Computed values

Calculations on a sheet of CdI2-type VBr2 (P-3m1) (1 layer) with r2SCAN+D3(BJ) (remark: not the ground state) yield a cleavage energy of 0.24 J/m2. Calculations on an isolated Sb solute atom in naquite (iron monosilicide) with r²SCAN (remark: it replaces Si; with a chemical potential of -0.4 eV for the replaced atom) yield a solution energy relative to the elemental solute of 2.22 eV. Calculations on Br on Se's site in pyrite-type MgSe2 (Pa-3) with r2SCAN with HSE06 band edges yield a (1+/0) defect level above the top of the valence band of 0.47 eV, a (1+/0) defect level below the bottom of the conduction band of 2.16 eV, a (0/1-) defect level above the top of the valence band of 1.38 eV and a (0/1-) defect level below the bottom of the conduction band of 1.26 eV. With r²SCAN, we obtain for the Rh2WO6 (100) surface (No. 136) a surface energy γ of 1.59 J/m2. With r²SCAN, we obtain for Ba2AgIn3Ge4 (No. 115) a Fermi-level density of states of 0.34 per eV per atom. Calculations on a neutral missing Au atom in Au4Ag4Sn (No. 139) (27-atom supercell, referenced to the pure elements) with HSE (remark: doubtful: it includes the strain energy of another functional's geometry) yield a formation energy of 0.61 eV. With r²SCAN, we obtain for LaPO4 (Cmcm) (at 300 K) a phonon thermal conductivity along the a axis of 7.0 W/(m·K), a lattice thermal conductivity κl in the b direction of 8.0 W/(m·K) and a lattice part of the thermal conductivity along c of 7.3 W/(m·K). As measured, LaPO4 (P21/c) has a thermal conductivity of 3.61 W/(m K) (polycrystal, 298 K, from thermal diffusivity). Calculations on ZrTi2GeO8 (No. 82) with r²SCAN yield a lowest optical phonon frequency at Γ (imaginary shown as negative) of 138.6 cm-1.